Computed values

Formula & Space group & Functional & Orientation-averaged shear modulus G [GPa] & E (polycrystalline average) [GPa] & Aggregate Poisson's ratio & Single-crystal elastic constant C11 [GPa] & Single-crystal elastic constant C12 [GPa] & Single-crystal elastic constant C13 [GPa] & measured \\
\hline
hcp Y & P63/mmc & r2SCAN meta-GGA & 28.5 & 69.5 & 0.221 & 82.8 & 28.9 & 17.0 & shear modulus 25.5 GPa (α), Young's modulus 63.5 GPa (CRC handbook value), Poisson's ratio 0.243 (polycrystal, 295 K), C11 77.9 GPa, C12 28.5 GPa (hcp, single crystal, 350 K), C13 20 GPa \\